First-principles data

Ca2La2Zn [Cmcm]
functional: vdW-DF3-opt1
V/N: 31.7 Å³/atom

In3Zr [Pm-3m]
functional: r2SCAN
V/N: 22.4 Å³/atom

Pd3Te2 [Cmcm]
functional: PBEsol
V/N: 19.2 Å³/atom

thallium(I) sulfide [P-3m1]
functional: LDA
remark: doubtful: it relaxed to a cell whose proportions differ from the given one's by over 8%
V/N: 27.6 Å³/atom
measured: volume = 28.71 Å³/atom (diffraction)

Lu3Rh9Si2Sn3 [P-62m]
functional: r2SCAN
V/N: 16.5 Å³/atom

NiTi3 [P4/mmm]
functional: OFR2
V/N: 14.9 Å³/atom

Hf4InN2Sn [P-6m2]
functional: r2SCAN
V/N: 16.7 Å³/atom

wurtzite mercury telluride [P6_3mc]
functional: Stillinger-Weber (force field)
V/N: 33.7 Å³/atom
measured: HgTe (F-43m): volume = 33.85 Å³/atom (diffraction)

Ni8LiCu3 [P-3m1]
functional: r2SCAN+rVV10
V/N: 10.6 Å³/atom

AsB4Bi2P [R3m]
functional: PBEsol
V/N: 16.2 Å³/atom

Ba3Se7Th [Imm2]
functional: MS2
V/N: 31.6 Å³/atom

CdHf2Ru4Te [I4_1/amd]
functional: PBEsol
V/N: 16.1 Å³/atom

AgIn2Y2 [Pmc2_1]
functional: r2SCAN
V/N: 25.3 Å³/atom

AlAu10InMn2 [I4/mmm], ferromagnetic order
functional: PBEsol
V/N: 18.1 Å³/atom

CdHgTe6Zn4 [P3m1]
functional: PET-OMat-S+D3(BJ) (machine-learned potential)
V/N: 30.4 Å³/atom

MnPbS4Sr [Fdd2]
functional: r2SCAN+rVV10
V/N: 25.4 Å³/atom